Calculated properties

According to r²SCAN+U, Lu7FeW8O32 (P1) has a net magnetization of 0.02 μB/atom.
At the r²SCAN level, TeSeO<sub>4</sub> (Ima2, #46) shows a net magnetization of 0.00 μB/atom.
According to r²SCAN, ThCr2Si2-type BaCo<sub>2</sub>As<sub>2</sub> has a net magnetization of 0.00 μB/atom.
At the r²SCAN+U level, Tl<sub>2</sub>YNpCl<sub>8</sub> (P2/m, #10) shows a net magnetization of 0.33 μB/atom.
At the r²SCAN level, MoReOsB<sub>6</sub> (Ama2, #40) shows a net magnetization of 0.00 μB/atom.
According to r²SCAN, double perovskite Ba2FeMoO6 (Fm-3m) (-0.8% biaxial strain parallel to (110)) has a net magnetization of 0.40 μB/atom. As measured, Ba2FeMoO6 (Fm-3m) has a net moment of 0.39 μB/atom (give or take 0.1, with Fe on 1.5% of the Mo sites, at 5 K, by SQUID magnetometry, on a polycrystal).
According to r²SCAN, Pd<sub>4</sub>Ag<sub>3</sub> (R-3m, #166) has a net magnetization of 0.00 μB/atom.
At the r²SCAN level, Ca3RuCu2 (I41/amd) shows a net magnetization of 0.00 μB/atom.
At the r²SCAN+rVV10 level, LiTlTe<sub>2</sub> (I-42d, #122) shows a net magnetization of 0.00 μB/atom.
At the r²SCAN+rVV10 level, Pd2TlTe (P-6m2) shows a net magnetization of 0.00 μB/atom.
According to r²SCAN, Rh<sub>2</sub>CoGe (I4/mmm, #139) (remark: doubtful: it relaxed to a cell whose proportions differ from the given one's by over 8%) has a net magnetization of 0.70 μB/atom.
At the LDA level, BaCo<sub>2</sub>Si (P6<sub>3</sub>/mmc, #194) (-3.6% (0001) biaxial strain, out-of-plane dimension fixed) shows a net magnetization of 0.00 μB/atom.
According to r²SCAN+rVV10, YSnF<sub>7</sub> (P2<sub>1</sub>, #4) has a net magnetization of 0.00 μB/atom.
At the r²SCAN+U+rVV10 level, Cs<sub>2</sub>LiCrI<sub>6</sub> (P-3m1, #164) shows a net magnetization of 0.00 μB/atom.
At the r²SCAN+U+rVV10 level, CuMg<sub>3</sub>O<sub>4</sub> (I4<sub>1</sub>/acd, #142) (remark: the magnetic order is undecided) shows a net magnetization of 0.00 μB/atom.
According to r²SCAN+U, KPu<sub>2</sub>SnCl<sub>8</sub> (P2/m, #10) has a net magnetization of 0.92 μB/atom.
According to r²SCAN+rVV10, MgAl<sub>2</sub>Sb<sub>4</sub>I<sub>8</sub> (P-3m1, #164) has a net magnetization of 0.00 μB/atom.
At the GGA-PBEsol level, CrMoN2 (P4/mmm) (at 6 GPa) shows a net magnetization of 0.45 μB/atom.
At the r²SCAN level, AuGaTeS (Pna2<sub>1</sub>, #33) shows a net magnetization of 0.00 μB/atom.
At the r²SCAN level, Hf<sub>2</sub>Ti<sub>6</sub>C<sub>3</sub>N<sub>4</sub> (P4<sub>3</sub>32, #212) shows a net magnetization of 0.00 μB/atom.
According to r²SCAN+U, ordered CoIn<sub>0.5</sub>Al<sub>0.5</sub>O<sub>3</sub> (Fdd2, #43) has a net magnetization of 0.00 μB/atom.
At the r²SCAN+rVV10 level, LaNbS<sub>4</sub> (P-1, #2) (remark: the magnetic order is undecided) shows a net magnetization of 0.02 μB/atom.
At the r²SCAN+U level, MgCrF<sub>5</sub> (P2<sub>1</sub>/c, #14) shows a net magnetization of 0.43 μB/atom.
According to r²SCAN, TlMnVS<sub>3</sub> (Cmcm, #63) has a net magnetization of 0.00 μB/atom.